Computed values

Task: estimate the r²SCAN result for MgPdGa5 (P4/mmm).
Answer: 4d orbital population per Pd atom (occupied states) 9.2, mean energy of the filled palladium 4d states measured from the Fermi level -4.24 eV, 4s orbital population per Ga atom (occupied states) 1.2, mean energy of the filled gallium 4s states measured from the Fermi level -6.25 eV, 4p orbital population per Ga atom (occupied states) 2.1 and mean energy of the filled gallium 4p states measured from the Fermi level -4.03 eV

Task: estimate the r2SCAN+D3(BJ) result for C23H11F5Se2S2 (P-1).
Answer: mh* (harmonic average over directions) 4.527 m_0, modulus of rigidity (Hill average) 4.42 GPa, aggregate Young's modulus Y (VRH) 11.58 GPa and VRH Poisson's ratio 0.310

Task: estimate the PBEsol result for a neutral aluminum-on-silver antisite defect (Al_Ag) in CaYAgAl (F-43m) (32-atom cell, from the pure elements).
Answer: defect formation enthalpy ΔHf -0.15 eV

Q: What does r²SCAN give for MgNi15Sn4 (P4/mmm)?
A: The density of electronic states at εF is 0.59 per eV per atom.

Task: estimate the r2SCAN+U result for KFeB4O6F3 (P21/c).
Answer: net magnetic moment μ 0.00 Bohr magnetons per atom

Q: What does r²SCAN give for In5Ga2N7 (P31)?
A: The bulk modulus B is 153 GPa.

Task: estimate the r²SCAN result for ScMg (P4/nmm).
Answer: Sc 3d partial density of states at the Fermi level per eV per Sc atom 0.79

Q: What does r²SCAN give for KLaP4O12 (P21)?
A: The bulk modulus B is 44 GPa.

Task: estimate the r2SCAN+rVV10 result for La3P2 (R-3m).
Answer: density of electronic states at εF 0.36 per eV per atom

Q: What does r²SCAN give for VCu3Au4 (Pmma)?
A: The absolute value of the spin moment μS at the V site (SOC included) is 2.22 μB.

Q: What does HSE06 give for benitoite-type barium zirconium silicate?
A: The calculated Eg (direct) is 6.58 eV and the calculated band gap with SOC is 6.52 eV.

Task: estimate the r²SCAN result for NiIrSb (P4/nmm).
Answer: 3d orbital population per Ni atom (occupied states) 9.0, mean energy of the filled nickel 3d states measured from the Fermi level -2.05 eV, 5d orbital population per Ir atom (occupied states) 8.3, mean energy of the filled iridium 5d states measured from the Fermi level -2.88 eV, 5s orbital population per Sb atom (occupied states) 1.5 and mean energy of the filled antimony 5s states measured from the Fermi level -11.30 eV

Task: estimate the PBEsol result for GaAlNAs (R3m) (on the lattice of GaAlNP).
Answer: D(E) averaged from about 0.2 eV below to about 0.2 eV above EF 0.148 states/eV per atom

Q: What does r2SCAN+rVV10 with HSE06 band edges give for La on Sr's site in SrCa2P2 (P-3m1) (in the growth that favours it most)?
A: The energy of defect formation with the Fermi level at the gap centre is -0.22 eV.

Q: What does r2SCAN+rVV10 give for amorphous Ge5As14Sb28Se53 (remark: a learned potential made the glass)?
A: The density is 5.020 g/cm3, the elastic modulus (E) is 18.544 GPa, the average coordination number is 2.560, the average bond distance is 2.571 angstrom and the per-atom formation energy is -0.129 eV per atom.

Q: What does r2SCAN+U give for MnAuO3 (P21/m) (at 600 K)?
A: The κ_lat is 11 W/mK, the isotope-pure lattice thermal conductivity (LTC) is 11 W/mK, the lattice contribution to the thermal conductivity with 100 nm grains is 7.5 W/mK, the lattice heat diffusivity is 3.7 mm²/s, the isochoric heat capacity Cv is 2.93 MJ/(m³ K) and the heat-capacity-weighted anharmonic phonon linewidth as a percentage of frequency is 2.0.

Task: estimate the r2SCAN+rVV10 result for C8H12BrNO3 (P1).
Answer: elastic stiffness C24 0.0 GPa, elastic stiffness C25 0.0 GPa, elastic stiffness C26 4.3 GPa, elastic stiffness C34 -0.2 GPa, elastic stiffness C35 -2.0 GPa and elastic stiffness C36 -1.2 GPa

Task: estimate the r²SCAN result for La6O5N (C2/m).
Answer: color coordinate L* 85, CIE a* -11, yellowness (b*) 65 and C* (CIELAB color) 66

Task: estimate the r²SCAN result for YCo2Ni (R-3m).
Answer: V/N 14.4 A^3/atom

Q: What does r2SCAN+rVV10 give for a (100) slab of SnGe7 (P-43m)?
A: The surface energy is 1.14 J m⁻².

Q: What does HSE06 give for C14H24N2O16S2 (P-1)?
A: The calculated Eg (direct) is 4.26 eV and the calculated band gap with SOC is 4.20 eV.

Task: estimate the PBEsol result for Rh2MgIn (P4/mmm).
Answer: wavenumber of the lowest-lying optical phonon at the Brillouin zone centre (negative if imaginary) 138.6 cm-1

Task: estimate the r2SCAN+rVV10 result for PtSiBi (R-3m).
Answer: shortest Pt–Si bond length 2.42 angstrom and shortest Pt–Bi bond length 2.84 angstrom

Q: What does r2SCAN+rVV10 give for the (100) surface of TiNi3Al4 (I4/mmm) (9.7 Å film)?
A: The net magnetic moment μ is 0.22 Bohr magnetons per atom.

Experiment gives ZrSnS3 (Pnma) a volume of 23.63 Å³/atom (295 K, diffraction).
Task: estimate the r2SCAN+rVV10 result for ZrSnS3 (P21/m).
Answer: V/N 24.0 A^3/atom

Q: What does r2SCAN+rVV10 shifted to the HSE06 gap give for C12H17MnN3 (P-1)?
A: The refractive index in the long-wavelength limit is 1.69, the electronic contribution to the dielectric constant is 2.85, the real refractive index (589 nm) is 1.71, the birefringence in the long-wavelength limit is 0.107, the birefringence value (Δn) at λ = 589 nm is 0.114 and the Abbe no. is 37.

Task: estimate the r2SCAN+rVV10 and r2SCAN result for Mg3Ga2Se6 (R3).
Answer: electron Fröhlich parameter αe 0.717, binding energy of the electron polaron 23 meV, electron polaron mass 0.29 m_0, Frohlich coupling strength for holes 2.00, E_bind of the hole polaron 67 meV and m_pol (holes) 2.7 m_0

Task: estimate the HSE06 result for NaTaW3O12 (R-3c).
Answer: net magnetic moment μ 0.00 Bohr magnetons per atom

Task: estimate the r2SCAN shifted to the HSE06 gap result for Cs4Ca3H10 (I4/mmm).
Answer: refractive index in the long-wavelength limit 1.74, electronic contribution to the dielectric constant 3.02, real refractive index (589 nm) 1.78, birefringence in the long-wavelength limit 0.000, birefringence value (Δn) at λ = 589 nm 0.001 and Abbe no. 22

Task: estimate the r²SCAN result for K2MgNpO6 (Fm-3m).
Answer: 3p orbital population per K atom (occupied states) 6.0, mean energy of the filled potassium 3p states measured from the Fermi level -11.38 eV, 6d orbital population per Np atom (occupied states) 1.8, mean energy of the filled neptunium 6d states measured from the Fermi level -3.28 eV, 5f orbital population per Np atom (occupied states) 3.6 and mean energy of the filled neptunium 5f states measured from the Fermi level -2.28 eV

Q: What does r2SCAN+U give for Bi5Fe2O12 (C2/m) (remark: the magnetic order is undecided)?
A: The maximum on-site magnetic moment is 3.93 μB, the spontaneous magnetization is 0.41 T, the unsigned degree of spin polarisation at EF is 96 % and the energy advantage of parallel spin alignment over the best alternative arrangement is 0.0 meV per magnetic atom.

Task: estimate the r²SCAN result for HfTiIn2 (P4/mmm).
Answer: density of electronic states at εF 0.60 per eV per atom